crystal & space group & case & method & remark & top optical phonon [cm-1] & lab value \\
\hline
Mo2N & P-31m & - & r²SCAN & without LO-TO splitting & 608 & - \\
zinc blende AsGa & F$\bar{4}$3m & +3.6% uniaxial strain along [111], other dimensions held & SG4 & without LO-TO splitting & 257 & unstrained AsGa (F-43m): highest zone-centre phonon = 269.1 cm⁻¹ (polycrystal, 295 K, micro-Raman) \\